Simulation summary

1. ZnGaON in Pca21, C on O's site: r2SCAN with HSE06 band edges no. of unpaired e⁻ (charge +3) 1, no. of unpaired e⁻ (charge +1) 3, no. of unpaired e⁻ (charge 0) 2, no. of unpaired e⁻ (charge -1) 1, no. of unpaired e⁻ (charge -2) 0.00
2. tetragonal K5Pr4Si4O16F in I-4: r2SCAN (remark: signs depend on the cell's orientation) piezo constant e14 0.01 C/m², piezo constant e15 0.04 C/m², piezo constant e31 -0.19 C/m², piezo constant e36 -0.06 C/m²
3. tetragonal Mg-Ir-Zn compound Mg2IrZn6 in P42/mnm: r2SCAN minimum Mg–Zn interatomic distance 2.69 Å, minimum Mg–Ir interatomic distance 2.71 Å, first-neighbor distance r(Zn–Zn) 2.71 Å
4. LiYW2O8 in P2/c: r2SCAN average net Bader charge per Li atom 0.92 e, average net Bader charge per Y atom 2.33 e, average net Bader charge per W atom 3.10 e, average net Bader charge per O atom -1.18 e
5. Y6CrBi2 in P-62m: r2SCAN+rVV10 Bi 6p orbital occupancy per atom 3.9, occupied Bi 6p band centre relative to EF -3.01 eV
6. indium antimonide (110)/Bi2In4S9 (001) heterojunction: r2SCAN+rVV10 with HSE06 band edges valence band offset ΔEv (positive if lower in the substrate) 1.37 eV
7. Rb2HfCl4F2 in C2/m: r2SCAN+rVV10 ΔEf -2.8 eV per atom
8. trigonal Hg3Mg3Se5Te in P3m1: HSE06 calculated minimum direct band gap 0.747 eV, harmonic average of the effective mass of holes over crystal directions 0.258 m_e
9. pyrophanite (MnTiO3) in R-3, (0001) surface: r2SCAN+U surface ionization potential 4.6 eV
10. tetragonal Au-Zn-Bi compound Au2Zn2Bi in I4/mmm: r2SCAN N(EF) with SOC 0.40 per eV per atom
11. tetragonal silicon(IV) oxide (SiO2) in I-42d, compare: structure: PBEsol V_PBEsol 18.57 Å3/atom, PBEsol formation energy -2.537 eV per atom [lab value: SiO2 (P3121): volume = 12.58 Å³/atom (diffraction); SiO2 (alpha, P3121): formation enthalpy = -910.94 kJ/mol, or -3.1471 eV/atom (298 K)]
12. UAg2Si2 in I4/mmm: HISS calculated band gap Eg 0.0 eV
13. La2NiO4 in Cmce: r2SCAN+U average volume per atom 14 Å3/atom [lab value: volume = 13.46 Å³/atom (diffraction)]
14. orthorhombic Hg4Te3Se in Pmn21: HSE06+SOC undoped electrical conductivity over relaxation time along the c axis at 300 K 0.36 ×10¹⁸ per Ω m s, undoped electrical conductivity over relaxation time along the c axis at 600 K 1.2 ×10¹⁸ per Ω m s, undoped electrical conductivity over relaxation time along the c axis at 900 K 2.4 ×10¹⁸ per Ω m s
15. trigonal strontium osmium oxide (SrOs2O6) in P-31m, temperature: 300, grain: 50: r2SCAN (remark: without scattering by spins) r2SCAN Boltzmann-transport lattice thermal conductivity κl along the best-conducting direction at 300 K 7.66 W m-1 K-1, Tr(κL)/3 of the isotopically pure material at 300 K (BTE, r2SCAN functional) 6.25 W m-1 K-1, lattice thermal conductivity along the a axis at 300 K from the Boltzmann transport equation with r2SCAN 7.66 W m-1 K-1, κ_lat,b (300 K, BTE, r2SCAN) 7.66 W m-1 K-1, lattice thermal conductivity along the c axis at 300 K (BTE, r2SCAN) 3.33 W m-1 K-1
16. orthorhombic rubidium cobalt selenide (RbCo2Se3) in Cmcm, 300 K: r2SCAN size of cubic forces relative to harmonic forces in per cent for classical thermal motion 23, percentage contribution of four-phonon processes to the scattering of heat-carrying phonons 26, percentage contribution of tunneling to thermal conductivity 17